{"compound": "rhombohedral TiCo2Be", "space_group": "R-3m, #166", "method": "r2SCAN", "formation energy [eV per atom]": -0.2}
{"compound": "orthorhombic YPt", "space_group": "Cmcm, #63", "method": "r2SCAN", "magnetic moment [μB per atom]": 0.0}
{"compound": "tetragonal Ce3Ru4Ge13", "space_group": "P4_2mc, #105", "method": "r2SCAN", "electrons per atom (filled shells, Ce 5d)": 2.4, "band centre from the Fermi level (filled shells, Ce 5d) [eV]": -3.12, "electrons per atom (filled shells, Ce 4f)": 1.1, "band centre from the Fermi level (filled shells, Ce 4f) [eV]": -0.55, "electrons per atom (filled shells, Ru 4d)": 7.4, "band centre from the Fermi level (filled shells, Ru 4d) [eV]": -2.44}
{"compound": "trigonal LaMgIr2Ga2", "space_group": "P-3m1, #164", "method": "r2SCAN", "wavelength (dip in reflectance) [nm]": 600, "reflectance (dip in reflectance) [%]": 55}
{"compound": "NaZnF3", "space_group": "Pnma", "observed": "volume 11.72 Å³/atom (293 K, diffraction)", "method": "r2SCAN", "volume [Å³ per atom]": 12}
{"compound": "amorphous La0.2Al0.2O0.6", "system": "P_Al, mean of the individual site values", "method": "HSE06", "remark": "this method failed its lab check; a learned potential made the glass", "transition level above valence band (0/-1) [eV]": 4.92, "transition level below conduction band (0/-1) [eV]": 0.35, "transition level above valence band (+2/0) [eV]": 3.67, "transition level below conduction band (+2/0) [eV]": 1.60}
{"compound": "HgZn2Se3", "space_group": "Cc", "system": "Zn vacancy, site 4a at 0.0 0.25 0.51", "method": "HSE06", "transition level above valence band (+2/0) [eV]": 0.27, "transition level below conduction band (+2/0) [eV]": 1.17, "transition level above valence band (0/-2) [eV]": 0.52, "transition level below conduction band (0/-2) [eV]": 0.92}
{"compound": "V2AgO6", "space_group": "P-1", "system": "(100) surface, 6.9 Å film", "method": "HSE06", "remark": "doubtful", "magnetic moment [μB per atom]": 0.1}
{"compound": "tetragonal Ir2ZnIn", "space_group": "P4/mmm, #123", "method": "r2SCAN", "mean Bader charge (Ir) [e]": -0.77, "mean Bader charge (Zn) [e]": 0.62, "mean Bader charge (In) [e]": 0.92}
{"compound": "monoclinic digallium pentatelluride (Ga2Te5)", "space_group": "C2/m, #12", "method": "BEEF-vdW", "bulk modulus [GPa]": 10}
{"compound": "orthorhombic TaFe2B4", "space_group": "Immm, #71", "method": "r2SCAN", "theoretical band gap with spin-orbit coupling [eV]": 0.00}
{"compound": "monoclinic Ag2CdGeTe2Se2", "space_group": "C2, #5", "system": "F_Te", "method": "HSE06", "transition level above valence band (+1/0) [eV]": 0.79, "transition level below conduction band (+1/0) [eV]": 0.01}
{"compound": "La3Al5", "space_group": "Cmcm", "method": "r2SCAN", "mean interband ε2 from 800 to 2500 nm": 32}
{"compound": "tetragonal LiCuTe", "space_group": "P4/nmm, #129", "method": "r2SCAN+rVV10", "density [g/cm³]": 5.41, "cohesive energy [eV/atom]": 3.25}
{"compound": "monoclinic Rb2EuGaSi4O12", "space_group": "C2/c, #15", "method": "HSE06", "theoretical least direct gap [eV]": 3.65}
{"compound": "orthorhombic Fr2Np2S5", "space_group": "Cmce, #64", "method": "r2SCAN+rVV10", "nearest neighbours (Np–S) [Å]": 2.70, "nearest neighbours (Fr–S) [Å]": 3.49}
{"compound": "orthorhombic Au2In3Sb2", "space_group": "Fmm2, #42", "system": "external pressure of 6 GPa", "method": "r2SCAN", "density of states within about 0.2 eV of the Fermi level [states/eV per atom]": 0.395}
{"compound": "P63/mmc Ti(0001) on I4/mmm Tb2O2Te(103)", "method": "r2SCAN+rVV10", "shortest distance across [Å]": 1.95, "interface dipole [eV]": 1.80}
{"compound": "CeZr2GeO8", "space_group": "I-42m", "method": "r2SCAN with spin–orbit coupling", "r2SCAN gap with the coupling [eV]": 1.92}
{"compound": "monoclinic Na2FeF5", "space_group": "C2/c, #15", "method": "r2SCAN+U", "highest phonon frequency [cm-1]": 599, "highest longitudinal phonon frequency at gamma [cm-1]": 599, "mean phonon frequency [cm-1]": 258, "Debye temperature of the mean phonon frequency [K]": 495, "widest phonon gap [cm-1]": 34, "zero point energy [meV/atom]": 48.0}
{"compound": "o-hafnia", "space_group": "Pca2_1, #29", "system": "As_i", "method": "HSE06", "transition level above valence band (+5/+3) [eV]": 2.02, "transition level below conduction band (+5/+3) [eV]": 4.07, "transition level above valence band (+3/+1) [eV]": 3.04, "transition level below conduction band (+3/+1) [eV]": 3.04, "transition level above valence band (+1/-1) [eV]": 3.71, "transition level below conduction band (+1/-1) [eV]": 2.37}
{"compound": "tetragonal ScMg6Ag", "space_group": "P4/mmm, #123", "method": "r2SCAN", "permittivity at 633 nm (ε1)": -17, "permittivity at 633 nm (ε2)": 21}
{"compound": "orthorhombic calcium orthogermanate (Ca2GeO4)", "space_group": "Fddd, #70", "method": "r2SCAN", "mean on site force constant (Ca) [N/m]": 135, "mean on site force constant (Ge) [N/m]": 593, "mean on site force constant (O) [N/m]": 219}
{"compound": "trigonal PdRuF6", "space_group": "P-31c, #163", "method": "r2SCAN", "mean Bader charge (Pd) [e]": 1.37, "mean Bader charge (Ru) [e]": 2.24, "mean Bader charge (F) [e]": -0.60}